compound; space group; case; method; remark; result; measured
LiGaGeSe4; I-4; -; TASK; -; theoretical TASK band gap indirectness (E_dir − Eg) 0.27 eV; -
CuAu-ordered GaAs0.5P0.5; -; -; GGA-PBEsol; -; "mass density 4.769 g/cm³; average nearest-neighbor distance 2.389 angstrom; a-axis length 3.923 angstrom; lattice parameter c 5.550 angstrom; average nearest-neighbor distance at the 4-coordinate P site 2.374 angstrom"; -
Ca4TiN4; P-1, no. 2; without spin polarization; GGA-PBE; -; "mass density 3.01 g/cm³; E_coh per atom 4.86 eV/atom"; -
B1 lithium chloride; -; -; HSE03; -; theoretical minimum direct energy gap 7.693 eV; band gap = 9.4 eV
HgO2 (mercuric peroxide); C2/m, no. 12; -; scattering in proportion to the density of states in r2SCAN with spin-orbit coupling; -; "undoped Seebeck coefficient at 600 K (scattering rate proportional to the DOS) -78 uV/K; n-type Seebeck coefficient S (n = 10²⁰ cm⁻³, T = 600 K, scattering rate ∝ DOS) -149 uV/K; thermopower at p = 10²⁰ cm⁻³ and T = 600 K with a scattering rate proportional to the density of states 120 uV/K"; -
Hg2Zn2SeSTe2; P3m1; -; HSE; -; theoretical minimum direct energy gap 0.608 eV; -
ScFe4Ga8; I4/mmm, no. 139; -; r²SCAN; -; cell volume per atom 14.4 A^3/atom; -
Mg2PdSb; Fm-3m, no. 225; -; r2SCAN, from the optical spectrum; -; conduction-electron plasma energy 6.87 eV; -
greigite (Fe3S4); Fd-3m; -; r²SCAN; -; "largest local moment 3.44 μ_B; magnetisation μ0M 0.38 T; magnitude of the spin polarization at the Fermi level 95 %; ferromagnetic stabilization energy relative to the lowest competing magnetic order -349 meV per magnetic atom"; ordered moment = 3 μB (for Fe, 10 K, neutron powder diffraction), saturation moment per atom = 0.4843 μB (powder, 10 K, magnetometry)
BaFe2P2; I4/mmm, no. 139; -; PET-OMAD-S (machine-learned potential); -; "VRH shear modulus G 53.99 GPa; isotropic Young's modulus in the Voigt–Reuss–Hill (VRH) scheme 131.7 GPa; C11 183.4 GPa; C12 61.09 GPa; C13 44.95 GPa; C33 87.63 GPa"; -
In2Ti3TeO12; C2, no. 5; -; r²SCAN; -; "mass density 5.59 g/cm³; formation energy with respect to competing phases 30 meV/atom; E_coh per atom 5.49 eV/atom"; -
MgFeSn6O8; C2/m, no. 12; without spin polarization; r2SCAN+rVV10; -; "mass density 6.42 g/cm³; E_coh per atom 4.66 eV/atom"; -
ordered AlAs0.5Sb0.5; R3m, no. 160; -; rVV10; -; cell volume per atom 27.3 A^3/atom; -
Ba2Mn3CoAs4; C2/m; -; r²SCAN; -; "mass density 5.83 g/cm³; E_coh per atom 3.86 eV/atom; N(EF) 0.059 per eV per atom"; -
Na2Hf2CBi2; I4/mmm, no. 139; -; LDA; -; net spin moment 0.00 μB/atom; -
ZnSiN2; R-3m; +0.8% biaxial strain in the (0001) plane; mBJ; -; harmonic mean of the directional hole effective masses 0.748 m₀; -
CuWMoAl; F-43m, no. 216; -; r²SCAN; -; "min. optical phonon freq. at Γ (imag. as negative) 166.7 1/cm; electron-phonon interaction constant lambda 0.360; electron mean free path (EMFP) at 300 K 7.260 nm"; -
Sr2Mn2O5; Pbam; -; r2SCAN+U+rVV10 fit to orders, mean field; -; mean-field T_N from exchange constants fitted to magnetic orderings 529 K; -
GaP with 25% GaAs, doped with 10^19.3 cm⁻³ Be, grown at 1000 °C with anion share 0.5 and 10^−1 bar of hydrogen, annealed at 475 °C; -; -; r2SCAN; in holes, at the solubility limit; log₁₀(doping limit/cm⁻³) 20.44; -
rock-salt YSb; Fm-3m; on the lattice of LaSb; LDA (VWN); -; electronic density of states near the Fermi level (within about 0.2 eV) 0.140 states/eV per atom; -
AlSb (aluminium antimonide); -; -; r2SCAN+rVV10 with independent particles and HSE06's gap; -; "high-frequency dielectric constant ε∞ in the independent-particle approximation 10.00; variation of the optical absorption onset with polarisation 0.00 eV; α(589 nm) 0.00 per μm"; electronic permittivity = 9.88 (zincblende, 300 K)
MnCu4Sn; F-43m, no. 216; -; r²SCAN; -; K0 127 GPa; -
Sc2Se2S; Immm, no. 71; -; r2SCAN+rVV10, with polar phonons by Feynman's polaron; -; "effective mass of the large electron polaron 0.516 m₀; m_pol* (large hole polaron) 0.384 m₀"; -
anatase hafnium(IV) oxide; I41/amd, no. 141; -; PET-OMAD-S (machine-learned potential); -; "VRH shear modulus G 28.38 GPa; isotropic Young's modulus in the Voigt–Reuss–Hill (VRH) scheme 81.10 GPa; C11 360.2 GPa; C12 105.6 GPa; C13 143.4 GPa; C33 227.4 GPa"; "HfO2 (P21/c): shear modulus = 109.2 GPa (powder, sonic resonance at room temperature); HfO2 (monoclinic, P21/c): Young's modulus = 240 GPa (298 K)"